Computed values

Experiment gives Au2S (Pn-3m) a volume of 21.09 Å³/atom (diffraction). When Au₂S [No. 224] is calculated with DFT (PBEsol), the volume is 24.0 Å³ per atom.

We ran DFT (r2SCAN) on Au₆In₅ [No. 65] and found that its volume is 21.3 Å³ per atom.

We ran HSE06+D3 on C₄H₅Br₃O₃ [No. 2] (external pressure of 6 GPa) and found that its volume is 10.8 Å³ per atom.

When Ca₂Pt₃AgSi₄ [No. 115] is calculated with DFT (r2SCAN), the volume is 17.8 Å³ per atom.

We ran SCAN on MoCrN [No. 129] and found that its volume is 10.5 Å³ per atom.

We ran r2SCAN+U+rVV10 on K2MnGeCl6 [P-1] and found that its volume is 25.7 Å³ per atom.

When Y₂CoAl₄Ge₂ [No. 139] is calculated with N12, the volume is 17.7 Å³ per atom.

We ran r2SCAN+U on Hf2TiO5 [P21/c] and found that its volume is 11.2 Å³ per atom.